First-principles data

Q: What does r²SCAN+rVV10 with HSE06 band edges give for α-CdP$_2$(100) with a cubic Ir(100) overlayer (remark: this method failed a lab check: a barrier's change between two metals on one substrate)?
A: The electron barrier is 1.09 eV and the hole barrier is 1.03 eV.

Task: estimate the HSE06 hybrid DFT result for 19H-silicon carbide.
Answer: theoretical band gap 2.87 eV
In experiments on SiC (6H, P63mc), the band gap is 2.9 eV.

Task: estimate the r²SCAN+rVV10 result for rhombohedral BaSiF$_6$(11$\bar{2}$0) deposited on rhombohedral BaGeF$_6$(11$\bar{2}$0).
Answer: work of separation 0.881 J/m², shortest distance across 2.74 Å and interface dipole -0.157 eV

Task: estimate the r2SCAN meta-GGA result for RhLaBaO$_4$ (I4mm, no. 107) (remark: has imaginary modes).
Answer: most imaginary phonon frequency -15 cm-1

Task: estimate the r²SCAN + SOC result for n-type carriers in W$_2$LuCsO$_8$ (P2/c, no. 13) (remark: The electrons are so heavy that they may hop rather than move in bands, which the calculation assumes).
Answer: Seebeck coefficient at 300 K (doping 1e+18 per cm³) -707 μV/K, Seebeck coefficient at 300 K (doping 1e+19 per cm³) -508 μV/K, Seebeck coefficient at 300 K (doping 1e+20 per cm³) -311 μV/K and Seebeck coefficient at 300 K (doping 1e+21 per cm³) -122 μV/K

Q: What does r2SCAN meta-GGA give for Ru$_2$TaP (Pnma, no. 62)?
A: The states at the Fermi level per eV per atom of its element (Ta 5d) is 0.35, the states at the Fermi level per eV per atom of its element (Ru 4d) is 0.35 and the states at the Fermi level per eV per atom of its element (P 3p) is 0.056.

Task: estimate the MACE-MPA-0+D3(BJ) (machine-learned potential) result for C$_4$Cl$_4$S$_3$ (P$\bar{1}$, no. 2) (remark: doubtful: it relaxed to a cell whose proportions differ from the given one's by over 8%).
Answer: volume 22.4 Å³/atom
In experiments on it, the volume is 21.18 Å³/atom (180 K, diffraction).

Q: What does r²SCAN and r²SCAN+rVV10 give for Sr3SbAs (Pmmn) (remark: has imaginary modes)?
A: The electronic permittivity is 7.79, the refractive index is 2.79, the birefringence is 0.064, the reflectance below the gap is 0.223, the electronic polarisability is 29.1 Å³ per formula unit and the highest polar longitudinal frequency is 189 cm-1.

Q: What does MS-B86bl give for Mo3TaSe6Te2 (P2/m)?
A: The density of states within about 0.4 eV of the Fermi level is 0.512 states/eV per atom.

Task: estimate the r2SCAN meta-GGA result for PbCu$_4$Se$_4$O$_{12}$Br$_2$ (C2/c, no. 15).
Answer: distance to the next valence band of its spin 0.00 eV

Task: estimate the r²SCAN+rVV10 result for SrSe4Br6 (P-1).
Answer: electron mass (at 18° from [1−10]) 0.59 m_e, electron mass (at 22° from a) 1.6 m_e and electron mass (at 2° from the normal to the ab plane) 9.2 m_e

Q: What does DFT-LDA give for Si3GeC4 (P-43m)?
A: The volume is 10.6 Å³/atom.

Q: What does r2SCAN meta-GGA give for FeNb$_3$N (Cmcm, no. 63)?
A: The field gradient Vzz (Fe) is -4.89 ×10²¹ V/m², the field gradient's asymmetry (Fe) is 0.74, the field gradient Vzz (N) is -0.69 ×10²¹ V/m², the field gradient's asymmetry (N) is 0.97, the quadrupole coupling size (N) is 0.342 MHz and the highest NQR line (N) is 0.340 MHz.

Task: estimate the r2SCAN meta-GGA result for ScRh2Ge (I4/mmm).
Answer: volume 14.9 Å³/atom

Q: What does r²SCAN+rVV10 give for monoclinic Co$_2$Al$_9$(101) deposited on hexagonal LiO(0001)?
A: The shortest distance across is 1.76 Å and the interface dipole is 2.98 eV.

Task: estimate the DFT (PBEsol) result for Al$_2$Co$_3$Ta (P4/mmm, no. 123).
Answer: density of states within about 0.4 eV of the Fermi level 0.577 states/eV per atom

Q: What does r2SCAN meta-GGA give for BeHgS$_2$ (Pna2$_1$, no. 33) (remark: signs depend on the cell's orientation)?
A: The ions' part of the Pockels coefficient (r33) is 2.67 pm/V, the ions' part of the Pockels coefficient (r23) is -2.71 pm/V, the ions' part of the Pockels coefficient (r42) is -1.04 pm/V, the ions' part of the Pockels coefficient (r51) is -1.73 pm/V and the ions' part of the Pockels coefficient (r13) is -0.57 pm/V.

Q: What does r2SCAN meta-GGA give for Zn4Sn2SeS3Cl8 (P2/c)?
A: The net moment is 0.00 μB/atom.

Task: estimate the r²SCAN+rVV10 result for K4Pu3SbS8 (R-3m).
Answer: energy above hull 6 meV/atom, cohesive energy 4.33 eV/atom, density 4.96 g/cm³ and formation energy with spin-orbit coupling -1.675 eV/atom

Q: What does r²SCAN+rVV10 give for BiLa$_5$Te$_4$ (I4/mmm, no. 139)?
A: The mean Bader basin volume (La) is 24.9 Å³, the mean Bader basin volume (Bi) is 45.4 Å³ and the mean Bader basin volume (Te) is 43.1 Å³.

Q: What does r²SCAN+rVV10 give for Au$_3$Sb$_2$Te$_2$ (P$\bar{1}$, no. 2)?
A: The states at Fermi level with spin-orbit coupling is 0.29 per eV per atom.

Q: What does HSE06 hybrid DFT give for an isolated sheet of HfSeHBr?
A: The lattice constant a is 3.575 Å and the height between the outermost atoms is 3.630 Å.

Q: What does OFR2 give for MgAl2O4 spinel (Fd-3m)?
A: The energy of formation is -3.05 eV/atom.
Experiment gives it a formation enthalpy of -2288 kJ/mol (spinel, 298 K).

Task: estimate the PET-OMAD-S (machine-learned potential) result for AuMoTi$_2$ (Ama2, no. 40).
Answer: lowest optical phonon at the zone centre (negative if imaginary) 82.58 cm⁻¹

Q: What does r2SCAN meta-GGA give for ruthenium monophosphide (RuP) (Pnma, no. 62)?
A: The states at the Fermi level per eV per atom of its element (Ru 4d) is 0.31 and the states at the Fermi level per eV per atom of its element (P 3p) is 0.055.

Task: estimate the r2SCAN meta-GGA result for Rh$_2$Mn$_2$Ti$_2$GeSi (P$\bar{4}$m2, no. 115).
Answer: field gradient Vzz (Mn) -0.075 ×10²¹ V/m², field gradient's asymmetry (Mn) 0.16, quadrupole coupling size (Mn) 0.600 MHz, highest NQR line (Mn) 0.179 MHz, field gradient Vzz (Rh) -0.94 ×10²¹ V/m² and field gradient's asymmetry (Rh) 0.75

Q: What does r²SCAN+rVV10 give for C$_{10}$H$_8$Er$_2$N$_4$O$_{14}$S (C2/c, no. 15)?
A: The mean Bader charge (Er) is 2.32 e, the mean Bader charge (C) is 1.11 e, the mean Bader charge (O) is -1.32 e, the mean Bader charge (N) is -1.32 e, the mean Bader charge (H) is 0.49 e and the mean Bader charge (S) is 4.06 e.

Task: estimate the DFT (PBEsol) result for Mo$_2$W$_3$Ta$_2$ (C2/m, no. 12).
Answer: density of states within about 0.4 eV of the Fermi level 0.481 states/eV per atom

Task: estimate the r²SCAN + SOC result for SnRhNb (F$\bar{4}$3m, no. 216) (remark: The undoped crystal's own electrons and holes change the coefficient by 10 μV/K or more up to 10¹⁹ per cm³ at 900 K, and the second set's often at heavier doping and lower temperature too. Those values hang on the gap, and on giving electrons and holes the same relaxation time. HSE06 gives these bands a gap of 1.28 eV).
Answer: undoped Seebeck coefficient (600 K) -267 μV/K and undoped Seebeck coefficient (900 K) -200 μV/K

Q: What does DFT (PBEsol) give for Nb$_2$CaLiO$_6$ (R3, no. 146)?
A: The volume is 11.7 Å³/atom.

Task: estimate the r2SCAN meta-GGA result for Cr$_2$La$_2$C$_2$N (C2/m, no. 12).
Answer: states at the Fermi level 0.52 per eV per atom

Q: What does r2SCAN meta-GGA give for the (100) surface of Mn3B4 (Immm) (7.3 Å film) (remark: doubtful)?
A: The work function is 4.54 eV.